Pb2Au (CuAl2 type (C16), I4/mcm, Z = 4) by measurement -> unit cell volume 301.4 Å³, or 25.11 Å³ per atom
Sr (bcc, Im-3m, 2 atoms per cell, 887 K, at the hcp-bcc transition) by measurement -> unit cell volume 114 Å³, or 57.01 Å³ per atom
K6U5V2O23 (P21/c, Z = 2, diffraction) by measurement -> unit cell volume 1199 Å³, or 16.65 Å³ per atom
ThGeO4 (zircon, I41/amd, Z = 4) by measurement -> unit cell volume 341.6 Å³, or 14.23 Å³ per atom
Ba2I2O (Ibam, 20 atoms per cell, re-indexed published powder X-ray pattern) by measurement -> unit cell volume 703.1 Å³, or 35.15 Å³ per atom
TbMnSi (P4/nmm, Z = 2, diffraction) by measurement -> unit cell volume 114.5 Å³, or 19.09 Å³ per atom
AlB2 (AlB2 type, hP3, P6/mmm, 3 atoms per cell) by measurement -> unit cell volume 25.45 Å³, or 8.48 Å³ per atom
SrO (Fm-3m, 8 atoms per cell) by measurement -> unit cell volume 135.2 Å³, or 16.90 Å³ per atom